DFT results

C8H10K2O10 [P21/c] was studied in HSE06, where its calculated smallest direct band-gap energy E_g,dir equals 6.27 eV and its calculated band-gap energy (incl. SOC) equals 6.27 eV.
The (11-1) surface of TbNbO4 [C2/c] (ending in O over Tb) was studied in r2SCAN, where its E_surf equals 1.32 J/m2.
BaCa2Ag4 [Immm] was studied in r2SCAN (remark: metallic, and in good metals electrons carry most of the heat), where its K/μ equals 2.34, its speed of sound (longitudinal) equals 3.29 km/s, its transverse wave speed c_T equals 1.72 km/s, its Debye-averaged speed of sound equals 1.92 km/s, its Debye characteristic temperature equals 188 K and its glass limit of κ_lat equals 0.41 W/m-K.
Within r2SCAN with HSE06 band edges, a substitutional Zr impurity at the Y site in YOF [P21/c] (growth conditions most conducive to defect formation) is found to have a defect formation energy at the valence band maximum (q = +1) of -4.04 eV, a defect formation energy at the valence band maximum (q = -1) of 7.35 eV, a defect formation energy at the valence band maximum (q = -2) of 13.62 eV and a defect formation energy at the valence band maximum (q = -3) of 20.14 eV.
Within r2SCAN+rVV10, CrTeS [P3m1] (at 600 K) is found to have a phonon frequency below which 50% of the heat is carried for a grain size of 100 nm of 51 cm^-1 and a phonon frequency below which 90% of the heat is carried for a grain size of 100 nm of 88 cm^-1.
Within r2SCAN+rVV10 with HSE06 band edges, orthorhombic BaI2(101) covered by cubic PbS(110) is found to have an E_v(PbS) - E_v(BaI2) of 1.74 eV and an E_c(PbS) - E_c(BaI2) of -1.71 eV.
Within r2SCAN+rVV10, ZnI2 [P-3m1] is found to have a volume of 31.8 Å3/atom.
Within r2SCAN, Li3NpSn2S6 [C2/m] is found to have a net magnetic moment μ of 0.00 μ_B/atom.
Within r2SCAN, the DyMn12 (110) surface [I-4m2] (top layer 2 Mn, then 2 Mn and 2 Mn) is found to have a work function Φ of 4.03 eV.
K2YPuS4 [P2/m] was studied in r2SCAN+rVV10, where its modulus of the Pu atomic spin moment with SO coupling equals 4.54 μB and its net spin moment with SOC equals 4.85 μB per formula unit.
Be3CdZn3Se7 [R3m] was studied in PBEsol, where its average electron effective mass equals 0.16 m_e.
La2Pd4AuAl3 [P-4m2] was studied in r2SCAN, where its abs. cross section per particle volume (small sphere in water, 400–700 nm) equals 26 μm²/μm³ and its abs. cross section per particle volume (small sphere in water, 700–1350 nm) equals 5.0 μm²/μm³.
Y3Ag3TiSe8 [R-3m] was studied in r2SCAN+rVV10, where its average Bader volume per Ag atom equals 19.4 Å3, its average Bader volume per Y atom equals 15.1 Å3, its average Bader volume per Ti atom equals 10.1 Å3 and its average Bader volume per Se atom equals 31.6 Å3.
SrCa2Ga3 [Cmmm] was studied in r2SCAN, where its ħω_p equals 5.69 eV, its r.m.s. Fermi speed equals 8.32 ×10⁵ m/s, its ρλ equals 13.0 ×10⁻¹⁶ Ω m², its lowest plasma frequency ω_p equals 5.48 eV, its maximum plasma energy ħω_p equals 5.89 eV and its ρ_0λ along the best axis equals 12.5 ×10⁻¹⁶ Ω m².
Within r2SCAN+rVV10, Ba4AgInSe6 [P21/c] is found to have a d_NN(In–Se) of 2.59 Å, a d_NN(Ag–Se) of 2.65 Å and a d_NN(Ba–Se) of 3.16 Å.
In the lab, GeS2 (Fdd2) shows a volume of 24.82 Å³/atom (diffraction). GeS2 [Fdd2] was studied in PBEsol, where its volume equals 27.5 Å3/atom.
Within r2SCAN+rVV10 and r2SCAN, InAlSnF6 [Cm] is found to have a largest effective e_31 of a substrate-clamped film of 0.43 C/m² and a max. energy harvesting FoM of 1.7 GPa.
Within r2SCAN+rVV10, Bi8Te9 [R-3m] is found to have a Bi RMS displacement per axis at 0 K of 0.039 Å and a Te RMS displacement per axis at 0 K of 0.041 Å.
Sc2GeSi [P21/m] was studied in r2SCAN, where its imaginary part of the interband dielectric function at 0.5 eV equals 9.7, its imaginary part of the interband dielectric function at 0.75 eV equals 23, its imaginary part of the interband dielectric function at 1 eV equals 28, its imaginary part of the interband dielectric function at 1.25 eV equals 16, its imaginary part of the interband dielectric function at 1.5 eV equals 13 and its imaginary part of the interband dielectric function at 2 eV equals 13.
YScN2 [R-3m] was studied in r2SCAN, where its lattice constant a equals 3.326 Å, its c equals 16.29 Å, its mass density equals 5.168 g/cm³, its mean nearest-neighbor separation equals 2.330 Å and its minimum atomic pair distance r_min equals 2.307 Å.
Within r2SCAN with HSE06 band edges, a substitutional C impurity at the O site in PbB4O7 [Pmn21] (4b (0.22 0.87 0.32), allowed μ_i giving the lowest defect E_form) (remark: further charges may be stable) is found to have a defect formation energy at the valence band maximum (q = -2) of 9.74 eV.
Within r2SCAN+rVV10, C20H14S2 [P21/c] is found to have a V_zz at the S nucleus of 18.0 ×10²¹ V/m², a η of the EFG at S of 0.96, an unsigned quadrupole coupling constant (QCC) of S of 30.2 MHz and a highest nuclear quadrupole resonance frequency of sulfur of 17.3 MHz.
A neutral As interstitial in Ga3Al2As3Sb2 [Imm2] (30-atom cell) was studied in DD-r2SCANH (remark: doubtful: a missing or small moment may come from starting with too little spin, or none), where its calculated widest band gap in the vicinity of the Fermi level equals 0.779 eV, its calculated energy gap between occupied and unoccupied states equals 0.000 eV, its net spin magnetic moment per cell equals 0.000 μB and its highest spin moment of any atom equals 0.000 μB.
Within HSE06, BaV2O6 [C2/m] is found to have a calculated VBM–CBM gap of 3.92 eV.
CsGdS2 [R-3m] (600 K) was studied in r2SCAN+rVV10, where its cubic-to-harmonic force ratio in percent at classical thermal displacements equals 29, its four-phonon percentage of the total scattering rate of heat-carrying phonons equals 20 and its percentage of κ_lat carried by phonon coherences equals 5.
La2Sc2Ge2C [I4/mmm] was studied in r2SCAN, where its Bader partial charge averaged over La sites equals 1.49 e, its Bader partial charge averaged over Sc sites equals 1.61 e, its Bader partial charge averaged over Ge sites equals -2.03 e and its Bader partial charge averaged over C sites equals -2.13 e.
PbHgTe2 [C2/m] (biaxially strained by -2.4% in the (010) plane) was studied in HSE06, where its N(E) within ~0.4 eV of E_F equals 0.223 states/eV per atom.
CdWN2 [P63mc] was studied in r2SCAN, where its ΔH_f equals -0.20 eV atom⁻¹.
Pd3CuAg2O6 [P2/m] (constrained to the Pd3Ag2AuO6 lattice) was studied in r2SCAN, where its N(E) within ~0.4 eV of E_F equals 0.432 states/eV per atom.
PbYInBr6 [P-31c] was studied in r2SCAN+rVV10, where its 5p-projected electron count per In site in the occupied bands equals 0.8, its 4p-projected electron count per Br site in the occupied bands equals 5.4 and its mean energy of the filled bromine 4p states measured from the valence band edge equals -2.41 eV.
Within r2SCAN+rVV10, LaInBi2 [P4/mmm] is found to have a reflectance at a wavelength of 450 nm of 57 %, a reflectance at a wavelength of 550 nm of 60 %, a reflectance at a wavelength of 633 nm of 65 % and a reflectance at a wavelength of 650 nm of 65 %.
Ru5Ag3 [Amm2] was studied in LDA (remark: doubtful: it includes the strain energy of another functional's geometry), where its ΔH_f equals 0.58 eV atom⁻¹.